First-principles data

With DFT-r2SCAN, we obtain for Ta8O13(SO4)8 [No. 148] a ΔEf of -2.09 eV atom⁻¹. When BaV2O6 (C222) is measured, the formation enthalpy is -2280 kJ/mol (298 K, thermochemical tables). Calculations on barium metavanadate [No. 21] with DFT-r2SCAN yield a ΔEf of -2.84 eV atom⁻¹. As measured, Ni3Sn4 (C2/m) has a formation enthalpy of -168 kJ/mol (298 K). With BEEF-vdW, we obtain for Ni3Sn4 [No. 166] (remark: doubtful: it includes the strain energy of another functional's geometry) a ΔEf of -0.16 eV atom⁻¹. Experimentally, Ca2V2O7 (P-1) has a formation enthalpy of -3083.4 kJ/mol (298 K). With DFT-r2SCAN, we obtain for calcium pyrovanadate [No. 12] a ΔEf of -3.02 eV atom⁻¹. With DFT-r2SCAN, we obtain for BaCu4As3 [No. 123] a ΔEf of -0.39 eV atom⁻¹. With DFT-r2SCAN, we obtain for PuHfO3 [No. 62] a ΔEf of -3.40 eV atom⁻¹. Calculations on MnSb3 [No. 204] with r2SCAN+rVV10 yield a ΔEf of -0.06 eV atom⁻¹. Calculations on Ca4N2Se [No. 63] with DFT-HSE06 yield a ΔEf of -1.16 eV atom⁻¹.